Heat capacity at 300 K: calculated and measured

Co2B (I4/mcm)
- experiment: 58.98 J/(mol K) (heat capacity, 298 K)
- calculated, r2SCAN, quasi-harmonic to first order, at constant pressure, with the electrons' part, if any: 63.6 J/(K mol Co2B)
- calculated, DFT-r2SCAN: 63.6 J/(K mol Co2B)

bixbyite Sc2O3
- experiment: 94 J/(mol K) (heat capacity, cubic)
- experiment: 94.2 J/(mol K) (heat capacity, 298.15 K, evaluated compilation)
- experiment: 94.55 J/(mol K) (heat capacity, 300 K)
- calculated, DFT-r2SCAN: 95.5 J/(K mol Sc2O3)

calcite-type ZnCO3
- experiment: 79.71 J/(mol K) (heat capacity, smithsonite, 298 K)
- experiment: 79.7 J/(mol K) (heat capacity, 298 K)
- experiment: 80.1 J/(mol K) (heat capacity, 298.15 K)
- calculated, DFT-PBEsol: 80.05 J/(K mol ZnCO3)
- calculated, PET-OMAD-S (machine-learned potential): 79.95 J/(K mol ZnCO3)

breithauptite (NiSb) (P63/mmc)
- experiment: 49.7 J/(mol K) (heat capacity, B8, 298 K)
- calculated, DFT-PBEsol: 49.24 J/(K mol NiSb)
- calculated, PET-OMAD-S (machine-learned potential): 49.14 J/(K mol NiSb)
- calculated, r2SCAN, quasi-harmonic to first order, at constant pressure, with the electrons' part, if any: 49.4 J/(K mol NiSb)

beryl (Be3Al2Si6O18)
- experiment: 478.2 J/(mol K) (heat capacity, beryl, 285 to 373 K, mean over range, semi-transparent)
- calculated, r2SCAN, quasi-harmonic to first order, at constant pressure, with the electrons' part, if any: 429.2 J/(K mol Be3Al2Si6O18)

NiB (Cmcm)
- experiment: 34.63 J/(mol K) (heat capacity, 298.15 K)
- calculated, PET-OMAD-S (machine-learned potential): 37.42 J/(K mol NiB)
- calculated, DFT-r2SCAN: 37.9 J/(K mol NiB)
- calculated, DFT-PBEsol: 37.88 J/(K mol NiB)

black P
- experiment: 21.2 J/(mol K) (heat capacity, black, 298 K)
- experiment: 21.547 J/(mol K) (heat capacity, black, single crystal, 298.15 K)
- calculated, r2SCAN+rVV10: 20.8 J/(K mol P)

LaIrSi3 (I4mm)
- experiment: 106 J/(mol K) (heat capacity, BaNiSn3-type tetragonal, ceramic, 300 K, relaxation calorimetry)
- calculated, PBEsol, quasi-harmonic to first order, at constant pressure, with the electrons' part, if any: 114.5 J/(K mol LaIrSi3)
- calculated, PET-OMAD-S (machine-learned potential): 115.5 J/(K mol LaIrSi3)
- calculated, DFT-PBEsol: 114 J/(K mol LaIrSi3)

MnWO4 (P2/c)
- experiment: 30.45 cal/(mol K) (heat capacity, 298 K)
- calculated, r2SCAN+U: 113.4 J/(K mol MnWO4)
- calculated, a learned potential, quasi-harmonic to first order, at constant pressure, on a structure that the potential relaxed and DFT didn't: 112.8 J/(K mol MnWO4)
- calculated, PBEsol, quasi-harmonic to first order, at constant pressure, with the electrons' part, if any: 115.2 J/(K mol MnWO4)

rhombohedral Bi2Se3 (R-3m)
- experiment: 132.6 J/(mol K) (heat capacity, single crystal, 298.15 K, low-temperature calorimetry)
- experiment: 124.3 J/(mol K) (heat capacity, 298 K)
- calculated, r2SCAN+rVV10: 123.5 J/(K mol Bi2Se3)

CrB-type VB
- experiment: 36.02 J/(mol K) (heat capacity, 298 K)
- calculated, DFT-r2SCAN: 33.32 J/(K mol VB)
- calculated, DFT-PBEsol: 33.3 J/(K mol VB)

Ba-I
- experiment: 28 J/(mol K) (heat capacity, bcc, 298 K)
- experiment: 28.07 J/(mol K) (heat capacity, bcc, 298 K)
- calculated, DFT-r2SCAN: 26.09 J/(K mol Ba)
- calculated, DFT (LDA): 25.84 J/(K mol Ba)
- calculated, DFT-PBEsol: 26.02 J/(K mol Ba)

kyanite (Al2SiO5) (P-1)
- experiment: 121.71 J/(mol K) (heat capacity, kyanite, 298 K)
- experiment: 122 J/(mol K) (heat capacity, kyanite, 298 K)
- calculated, first-order quasi-harmonic phonons in HSE06 (with r2SCAN's k-mesh correction): 123.2 J/(K mol Al2SiO5)

Ni2SiO4 spinel
- experiment: 120.8 J/(mol K) (heat capacity, 298.15 K, evaluated compilation)
- calculated, r2SCAN+U, quasi-harmonic to first order, at constant pressure, with the electrons' part, if any: 122.5 J/(K mol Ni2SiO4)
- calculated, r2SCAN+U: 122.5 J/(K mol Ni2SiO4)

alpha-Ta5Si3 (I4/mcm)
- experiment: 181.34 J/(mol K) (heat capacity, 298.15 K)
- calculated, DFT-r2SCAN: 180 J/(K mol Ta5Si3)

PrBr3 (P63/m)
- experiment: 101.7 J/(mol K) (heat capacity, 298.15 K)
- calculated, PBEsol, quasi-harmonic to first order, at constant pressure: 99.6 J/(K mol PrBr3)
- calculated, PET-OMat, quasi-harmonic to first order, at constant pressure (on a structure that the potential relaxed and DFT didn't), by a learned potential: 101.2 J/(K mol PrBr3)